Simulation summary

Compound, Space group, Case, Theory, Result, experimental value
ordered CdGeAs0.5P1.5, C2, holes, HSE06 + spin-orbit coupling, highest power factor over relaxation time (300 K) 9.5 ×10¹⁰ W/(m K² s); highest power factor over relaxation time (600 K) 33 ×10¹⁰ W/(m K² s); highest power factor over relaxation time (900 K) 57 ×10¹⁰ W/(m K² s), -
NaLi2UCl6, R3, -, r2SCAN+U, distance to the next valence band of its spin 0.00 eV, -
Ge/Cd0.375Mg0.625S0.875Se0.125 on Ge(110), -, -, HSE06 + spin-orbit coupling, hole barrier from the first layer into the second 2.359 eV; calculated first layer's gap 0.716 eV; calculated second layer's gap 3.139 eV, -
KNa2SbF6, R3, -, r2SCAN meta-GGA, field gradient Vzz (K) 0.86 ×10²¹ V/m²; field gradient's asymmetry (K) 0.00; quadrupole coupling size (K) 1.26 MHz; highest NQR line (K) 0.629 MHz; field gradient Vzz (Sb) -23.4 ×10²¹ V/m²; field gradient's asymmetry (Sb) 0.00, -
Ir4AgCu, Amm2, under uniaxial strain of +1.2% in the [010] direction, GGA-PBEsol, volume 14.1 Å³ per atom, -
ordered Ga0.75Al0.25N, Pmn2_1, -, HSE06 hybrid DFT, calculated least direct gap 3.82 eV, "Ga0.75Al0.25N (alloy, P63mc): band gap = 3.95 eV (film, 106 nm, 300 K, spectroscopic ellipsometry)"
C28H28Cu2I2N6S2, P-1, -, r2SCAN+rVV10, formation energy -0.02 eV per atom, -
Ag3SnSb, P21/m, 119Sn Mössbauer spectrum, r2SCAN meta-GGA, isomer shift against CaSnO3 or SnO2 (Sn) 2.43 mm/s; quadrupole splitting (Sn) -0.55 mm/s; field gradient Vzz (Sn) 6.38 ×10²¹ V/m²; field gradient's asymmetry (Sn) 0.55, -